## Al2O2BrCl in Amm2
r2SCAN+rVV10 results
mass density: 3.42 g/cc
energy above the lowest-energy combination of other phases: 41 meV per atom
cohesive energy: 5.18 eV/atom

## Lu4Mn in P-3m1
r2SCAN results
remark: the magnetic order is undecided
maximum on-site magnetic moment: 4.09 μB
saturation magnetisation μ_0M_s: 0.00 T
absolute DOS spin polarization at EF: 0.0 %
energy of the lowest non-ferromagnetic order relative to the ferromagnetic state: -0.4 meV per magnetic atom

## KLiO in C2/c
HSE06 results
calculated Eg: 3.6 eV

## fluorite CdF2, at 10 GPa
PBEsol results
lattice parameter along the a axis: 5.262 Å
mass density: 6.857 g/cc
⟨dNN⟩: 2.279 Å
minimum first-shell distance around Cd: 2.279 Å
maximum first-shell bond length around cadmium: 2.279 Å
(V − V0)/V0: -7.274 %
expt.: CdF2 (Fm-3m) at ambient pressure: a = 5.388 Å, density = 6.382 g/cm³ (293 K, given as specific gravity)

## SrZnGeO4 in I-4
HSE06 results
calculated Eg: 4.8 eV

## B2 MgAu in Pm-3m
r2SCAN results
net magnetization: 0.0 μB/atom

## fluorite-type PtAl2 in Fm-3m, (111) surface, 10.2 Å film
PBE results
calculated Eg: 0.0 eV
expt.: bulk PtAl2 (Fm-3m): band gap = 0 eV (a metal, no gap)

## Zn2GaAsTe2 in Imm2
DD-RSH-CAM with spin-orbit coupling results
calculated difference between the lowest direct and fundamental band gaps (E_dir − Eg) in DD-RSH-CAM: 0.00 eV

## InO(OH) in Pmn21
r2SCAN results
mass density: 6.12 g/cc
energy above the lowest-energy combination of other phases: -3 meV per atom
cohesive energy: 4.18 eV/atom
expt.: density = 6.25 g/cm³ (X-ray density)

## YCuOSe in P4/nmm
r2SCAN+rVV10 results
net magnetization: 0.0 μB/atom

## Ge2O3S in C2
r2SCAN results
mass density: 3.48 g/cc
energy above the lowest-energy combination of other phases: 88 meV per atom
cohesive energy: 4.58 eV/atom

## Al17Mo4S32 in Cmm2
r2SCAN results
mass density: 3.25 g/cc
energy above the lowest-energy combination of other phases: 19 meV per atom
cohesive energy: 4.52 eV/atom

## SrAlSiH in P-3m1
HSE06 results
calculated minimum direct energy gap: 0.85 eV

## B3SeS4 in P21/m
HSE06+D3 results
calculated minimum direct energy gap: 2.24 eV
mass density: 2.36 g/cc
energy above the lowest-energy combination of other phases: 33 meV per atom

## K2CoO3 in Cmcm
r2SCAN+rVV10 results
E_f: -1.5 eV/atom

## CaFe2O4 in Cmc21
r2SCAN+U results
E_f: -2.1 eV/atom
expt.: CaFe2O4 (Pnma): formation enthalpy = -363.47 kcal/mol (single crystal, 298 K)

## ScHf2ZrN4 in P4/mmm
r2SCAN, from the Fermi surface results
average plasma frequency ωp: 7.87 eV

## Ir3In8 in Pm-3m
PBE results
atomic volume: 23 Å^3/atom

## B1 CaTe
PET-OMat-S (machine-learned potential) results
atomic volume: 33 Å^3/atom
expt.: volume = 31.93 Å³/atom (diffraction)

## ordered Sn0.5Si1.5Te3 in R-3m
PBE results
atomic volume: 59 Å^3/atom

## HfZr2CN2 in P-3m1
PBE results
DOS within ~0.2 eV of EF: 0.282 states/eV per atom

## L12 TaIr3 in Pm-3m
PBEsol results
C44: 276.9 GPa
Voigt-Reuss-Hill Poisson ratio ν_VRH: 0.238
polycrystalline longitudinal sound velocity: 5.559 km/s
vt (polycrystal): 3.260 km/s
Debye temperature ΘD from the average sound velocity: 439.6 K

## LiZrIrSn in F-43m
PBE results
mass density: 9.94 g/cc
energy above the lowest-energy combination of other phases: -113 meV per atom
cohesive energy: 5.34 eV/atom

## Nb2AlB3 in P6/mmm, wavelength: 633, thickness: 10
r2SCAN results
minimum ħω_p over polarizations: 5.37 eV
R at 633 nm: 55 %
plasmonic FOM (−Re ε/Im ε) at 633 nm: 0.24
lightness L*: 76
CIE a*: 1
CIE b*: 8

## delta-AuSn in P63/mmc, +3% biaxial strain in the (11-20) plane
PET-OMAD-S (machine-learned potential) results
atomic volume: 23 Å^3/atom
expt.: unstrained AuSn (P63/mmc): volume = 22.35 Å³/atom (diffraction)

## PbS in Fm-3m, on the lattice of PbSe
PBE results
polycrystalline longitudinal sound velocity: 3.135 km/s
vt (polycrystal): 1.910 km/s
Debye temperature ΘD from the average sound velocity: 202.3 K
expt.: unstrained PbS (Fm-3m): longitudinal speed of sound = 3450 m/s (300 K, ultrasonic pulse-echo); unstrained PbS (NaCl type, Fm-3m): transverse speed of sound = 1910 m/s; unstrained PbS (rock salt, Fm-3m): Debye temperature = 229 K (300 K)

## Ca2Au2In in P4/mbm
r2SCAN results
mass density: 8.05 g/cc
energy above the lowest-energy combination of other phases: 32 meV per atom
cohesive energy: 3.46 eV/atom
N(EF): 0.55 per eV per atom

## hcp Mg in P63/mmc
RPBE results
atomic volume: 24 Å^3/atom
expt.: volume = 23.24 Å³/atom (diffraction)

## SrAcNI2 in C2/m
r2SCAN+rVV10 results
net magnetization: 0.0 μB/atom

## MgZr2Br6 in P-3m1
r2SCAN+rVV10 results
remark: the crystal is unstable
energy required to release solid Br: 2.08 eV/atom

## BaGaGeH in P3m1
r2SCAN results
atomic volume: 21 Å^3/atom

## monoclinic InSe, two-dimensional (2D) nanosheet, 3-layer
PBE+D3(BJ) results
cleavage energy Ecl: 0.5 J/m^2